Computed values

SnNbO3 (space group P-1) | r2SCAN+rVV10 | volume: 16 Å³ per atom
HfN (space group P63/mmc), on the lattice of NbN | GGA-PBEsol (remark: without LO-TO splitting) | highest zone-center phonon: 685 cm⁻¹
PbSnSTe (space group Pmmn) | GGA-PBE | lowest optical phonon at the zone centre (negative if imaginary): -55.88 cm⁻¹
hcp Zn (space group P63/mmc), +3% biaxial strain in the (11-20) plane | GGA-PBEsol (remark: doubtful) | lattice constant c: 5.043 Å | shortest distance from Zn to its first shell of neighbours: 2.569 Å | longest distance from Zn to its first shell of neighbours: 2.970 Å | strain normal to the (11-20) plane: -0.902 %; vs measured: unstrained Zn (P63/mmc): a = 2.66, c = 4.93 Å
K4Cu3O6 (space group C2/m) | r2SCAN meta-GGA | magnetic moment: 0.1 μB per atom
Al2In2BiAs2Sb (space group Pmm2), uniaxial [010] strain of -3% | GGA-PBE | volume: 30 Å³ per atom
Sn3Sb2Te3 (space group Amm2) | r2SCAN meta-GGA | density: 6.35 g/cm³ | cohesive energy: 2.87 eV/atom
AgMnPdF5 (space group Pm) | r2SCAN+U | magnetic moment: 0.0 μB per atom
In (space group I4/mmm) | PBE+D3(BJ) | density of states within about 0.4 eV of the Fermi level: 0.429 states/eV per atom
α-GeTe, under biaxial strain of -0.8% in the (0001) plane | GGA-PBE | hole mass (harmonic mean over directions): 0.220 m_e; vs measured: GeTe (R3m): hole mass = 0.3 m_e (2e+20 carriers per cm³, density-of-states)
ordered Sc0.5In0.5N (space group R3m) | PET-OMat-S (machine-learned potential) | elastic constant C44: 37.01 GPa | Poisson's ratio (Hill average): 0.333 | longitudinal speed of sound in a polycrystal: 6.129 km/s | transverse speed of sound in a polycrystal: 3.064 km/s | elastic Debye temperature: 411.7 K
Tb2Pd6P (space group Fm-3m) | r2SCAN meta-GGA | formation energy: -0.9 eV per atom
SrCaTi2O6 (space group Cmcm) | r2SCAN with independent particles and HSE06's gap, at 589 nm | birefringence at 589 nm, if that lies below the direct gap: 0.028 | refractive index at 589 nm, if that lies below the direct gap: 2.32
Er3Ir11B4 (space group Cmmm) | GGA-PBE | formation energy: -0.6 eV per atom
MnB (space group Pnma) | GGA-PBE | volume: 8 Å³ per atom
SrCd2TeO6 (space group P21) | HSE06 hybrid DFT | computed band gap: 3.0 eV
α-MoB2 (space group P6/mmm) | r2SCAN+SOC | density of states within about 0.2 eV of the Fermi level: 0.474 states/eV per atom | mean Fermi velocity: 6.668 10⁵ m/s
BiAuTe2 (space group R-3m) | r2SCAN+rVV10 | shear modulus: 16 GPa | Young's modulus: 45 GPa
double perovskite La2MgGeO6 | HSE06 hybrid DFT | computed band gap: 6.1 eV
NaInO2 (space group Fd-3m) | HSE06 hybrid DFT | computed least direct gap: 3.62 eV; vs measured: NaInO2 (R-3m): band gap = 3.9 eV (powder)
Rb2CaSnPo4 (space group Cmc21) | HSE06 hybrid DFT | computed least direct gap: 1.34 eV | computed band gap with spin-orbit coupling: 0.90 eV
rock-salt KBr | GGA-PBEsol | lattice constant a: 6.557 Å | density: 2.804 g/cm³ | mean distance to the nearest neighbour: 3.278 Å | mean distance from Br to its 6 nearest neighbours: 3.278 Å; vs measured: a = 6.59 Å (298 K), density = 2.75 g/cm³ (cubic, specific gravity)
Cs3CoFeO5 (space group Ama2) | r2SCAN+U | density: 4.44 g/cm³ | energy above competing phases: 49 meV/atom
LiLaCu2P2 (space group P-3m1) | r2SCAN meta-GGA | density: 5.73 g/cm³ | energy above competing phases: -55 meV/atom | cohesive energy: 4.26 eV/atom | states at Fermi level: 0.05 per eV per atom
Zr7Mo (space group Im-3m) | GGA-PBE | magnetic moment: 0.0 μB per atom
IrCo2 (space group C2/c) | MACE-MPA-0 (machine-learned potential) | volume: 12 Å³ per atom
Hf2ZrCN2 (space group P-3m1) | PET-OMat-S (machine-learned potential) | elastic constant C44: 165.1 GPa | Poisson's ratio (Hill average): 0.242 | longitudinal speed of sound in a polycrystal: 6.287 km/s | transverse speed of sound in a polycrystal: 3.668 km/s | elastic Debye temperature: 527.2 K
lizardite (Mg3Si2O5(OH)4) (space group P31m) | r2SCAN+D3 | density: 2.63 g/cm³ | energy above competing phases: -11 meV/atom; vs measured: density = 2.55 g/cm³ (lizardite)
CrVO3 (space group R3c) | r2SCAN+rVV10 | density: 5.15 g/cm³ | energy above competing phases: 11 meV/atom | states at Fermi level: 0.04 per eV per atom
Mo2PtCu (space group P4mm) | GGA-PBEsol (remark: without LO-TO splitting) | highest zone-center phonon: 243 cm⁻¹
Ba2NiTiO5 (space group P63/mmc) | r2SCAN+rVV10 | largest atomic moment: 1.56 μB | magnetisation: 0.00 T | lead of parallel spins over the best other order: -155 meV per magnetic atom
Ga2S3 (space group R-3c) | HSEsol | computed smallest direct gap: 1.808 eV; vs measured: Ga2S3 (monoclinic, Cc): band gap = 3.05 eV (single crystal, 300 K, thermoreflectance)